Simulation summary

According to DFT (PBEsol), AlAs3BGa [P3m1] has a min. optical phonon freq. at Γ (imag. as negative) of 58.08 cm^-1, an average κL at 300 K of 25.20 W m-1 K-1, a phonon thermal conductivity perpendicular to the c-axis at 300 K of 27.91 W m-1 K-1 and an average lattice thermal conductivity of the isotopically pure crystal at 300 K of 25.60 W m-1 K-1.

At the PET-OMat-S (machine-learned potential) level, a freestanding sheet of SSeZr shows a min. optical phonon freq. at Γ (imag. as negative) of 93.11 cm^-1.

According to DFT (PBEsol), ZnAl2O4 spinel [Fd-3m] has a min. optical phonon freq. at Γ (imag. as negative) of 187.9 cm^-1, an average κL at 300 K of 27.95 W m-1 K-1 and an average lattice thermal conductivity of the isotopically pure crystal at 300 K of 28.71 W m-1 K-1. In experiments on it, the thermal conductivity is 27.3 W/(m K) (ceramic, 97.0% dense, xenon flash).

At the DFT (PBEsol) level, CaF3Ni [Pm-3m] shows a min. optical phonon freq. at Γ (imag. as negative) of -175.2 cm^-1.

According to r2SCAN meta-GGA, C2SiTi [P3m1] (lattice fixed to that of HfSiC2) has a min. optical phonon freq. at Γ (imag. as negative) of 115.3 cm^-1, a relative permittivity εr (electronic contribution, averaged over directions) of 11.43 and an orientationally averaged refractive index in the long-wavelength limit of 3.380.

At the rigid-ion Morse (force field) level, cubic O3SrTi [Pm-3m] (-1% biaxial strain parallel to (111)) shows a min. optical phonon freq. at Γ (imag. as negative) of 167.8 cm^-1.

At the PET-OMat-S (machine-learned potential) level, MnCo3 [C2/m] shows a min. optical phonon freq. at Γ (imag. as negative) of 129.3 cm^-1.

At the DFT (PBEsol) level, alpha-Ti [P63/mmc] (-3.6% biaxial strain in the (0001) plane) shows a min. optical phonon freq. at Γ (imag. as negative) of 112.2 cm^-1, a phonon-limited basal-plane resistivity at 300 K of 54.88 micro-ohm cm, a phonon-limited electrical resistivity ρc at 300 K of 43.02 micro-ohm cm, an electron-phonon interaction constant lambda of 0.595 and a mean free path of electrons at 300 K of 2.735 nm. When unstrained Ti (P63/mmc) is measured, the resistivity is 48 μΩ cm (single crystal, along c, 273 K) and the electron–phonon coupling constant is 0.38 (by McMillan's formula, from Tc and Debye temperature, mu* = 0.13). When unstrained Ti (α, hexagonal close-packed, P63/mmc) is measured, the resistivity is 45.35 μΩ cm (single crystal, in the basal plane, 298 K).